Simulation summary

compound & symmetry & functional & volume [Å³/atom] & lab value \\
\hline
Hf4AuZnN2 & P-6m2 & DFT-PBEsol & 15.4 & - \\
SrAu2In2 & P4/nmm & DFT-PBEsol & 24.4 & SrAu2In2 (Pnma): volume = 24.10 Å³/atom (273 K, diffraction) \\